Free holes in chalcopyrite BeSiN2 was studied in r2SCAN with spin–orbit coupling, where its Seebeck coefficient S at T = 900 K and doping concentration 1e+18 cm⁻³ equals 842 μV K⁻¹, its Seebeck coefficient S at T = 900 K and doping concentration 1e+19 cm⁻³ equals 643 μV K⁻¹, its Seebeck coefficient S at T = 900 K and doping concentration 1e+20 cm⁻³ equals 445 μV K⁻¹ and its Seebeck coefficient S at T = 900 K and doping concentration 1e+21 cm⁻³ equals 250 μV K⁻¹.
Within r²SCAN, tetragonal CuAl5 (P4/mmm) is found to have a magnetic moment per atom of 0.0 μB per atom.
Within r²SCAN, triclinic BaAsO3 (P1) is found to have a bulk/shear modulus ratio of 1.74, a speed of sound (longitudinal) of 3.21 km s⁻¹, a speed of sound (transverse waves) of 1.83 km s⁻¹, an average sound velocity of 2.03 km s⁻¹, a Debye temperature (ΘD) of 229 K and a minimal lattice thermal conductivity (k_min) of 0.55 W/(m K).
Within HSE06, orthorhombic InSbSe3 (Pnma) is found to have a calculated energy gap of 1.6 eV. Experimentally, it has a band gap of 0.92 eV (optical measurement).